AgBiCdSe₃ (P3m1) by HSE06 → theoretical band gap 0.75 eV
MoSiC2 (P63mc) by r2SCAN → density of states within about 0.2 eV of the Fermi level 0.311 states/eV per atom
Pd₃F₈ (C2/m) by r2SCAN → formation energy -1.44 eV per atom
CrFe2Ge2Sb (Amm2) by r2SCAN → density 7.30 g/cm³, cohesive energy 3.77 eV/atom, states at Fermi level 0.419 per eV per atom
B₂AsSb (R3m), at 4 GPa by PBEsol → hole mass (harmonic mean over directions) 0.226 m_e
boron nitride (F4̄3m), +1.5% biaxial strain in the (001) plane by r2SCAN → volume 6.0 Å³ per atom [observed: unstrained BN (F-43m): volume 5.91 Å³/atom (diffraction)]
ScPtGa (Pnma) by r2SCAN → density 9.94 g/cm³, energy above competing phases -82 meV/atom, cohesive energy 5.33 eV/atom, states at Fermi level 0.43 per eV per atom
MgHgSe₂ (P3m1) by HSE06+D3(BJ) → theoretical band gap 1.15 eV
YScB₄C₄ (P4/m) by anisotropic Eliashberg theory in r²SCAN → superconducting temperature by anisotropic Eliashberg theory in r2SCAN 2.8 K
LuScTi₂O₇ (C2) by PBEsol → static dielectric constant 15.8
Eu₂PH₂ (P3̄m1) by r2SCAN → largest atomic moment 6.40 μB, magnetisation 0.00 T, size of the spin polarisation at Fermi level 0.0 %, lead of parallel spins over the best other order -12 meV per magnetic atom
YRhSn (P6̄2m) by r2SCAN → bulk modulus 116 GPa
zinc-blende ZnS (F4̄3m) by PBEsol → mean lattice thermal conductivity at 300 K 42.62 W/(m K), mean lattice thermal conductivity at 300 K with a single isotope of each element 49.48 W/(m K) [observed: thermal conductivity 26.5 W/(m K) (zincblende, 273 K)]
KNb(BO₃)₂ (R3̄c) by r²SCAN+rVV10 (remark: without LO-TO splitting) → highest zone-center phonon frequency 1230 cm⁻¹
Ti₂Be₃Ga (R3̄m), no spin by r2SCAN → density 4.44 g/cm³, cohesive energy 4.23 eV/atom, states at Fermi level 0.85 per eV per atom
RuPo₂ (P2₁/m) by r²SCAN+rVV10 → theoretical band gap 0.00 eV